DFT results

r2SCAN+rVV10 gives Cr3Mo5 (Im-3m) an E_f of 0.18 eV per atom. r2SCAN+rVV10 gives TaHfW3 (I4mm) an E_f of 0.00 eV per atom. r²SCAN predicts that Ni4Sn3 (Pm) has an E_f of -0.21 eV per atom. r2SCAN+U+rVV10 gives CsBa2VCl8 (P2/m) an E_f of -2.33 eV per atom. SevenNet-0 (machine-learned potential) gives Pt3Se8 (R-3) an E_f of -0.27 eV per atom. r²SCAN gives NaRa3RuO6 (R-3c) an E_f of -2.23 eV per atom. r²SCAN predicts that TaNbMnFe (F-43m) has an E_f of 0.00 eV per atom. vdW-DF-C09 predicts that Al2B3P4As (R3m) (remark: doubtful: it includes the strain energy of another functional's geometry) has an E_f of -0.21 eV per atom. r²SCAN gives KCaHgSb (P-43m) an E_f of -0.76 eV per atom. rev-vdW-DF2 predicts that HfZrTi2Se2Te6 (Pm) (1 + 1 superlattice) has an E_f of -0.89 eV per atom. r²SCAN gives BaNiCu2 (R3m) an E_f of -0.01 eV per atom. In the lab, MnTe (P63/mmc) shows a formation enthalpy of -108.7 kJ/mol, or -0.5633 eV/atom (powder, 298 K, EMF with liquid electrolyte). r²SCAN gives MnTe (F-43m) an E_f of -0.59 eV per atom. r²SCAN gives AgPdO(AsO4) (C2/c) an E_f of -0.74 eV per atom. r²SCAN gives Sc4Nb5C4N5 (P-3m1) an E_f of -1.41 eV per atom. GGA-PBEsol predicts that CsAgC2 (P4_2/mmc) has an E_f of 0.42 eV per atom. r²SCAN gives Cu3SnSeS3 (Cm) an E_f of -0.41 eV per atom.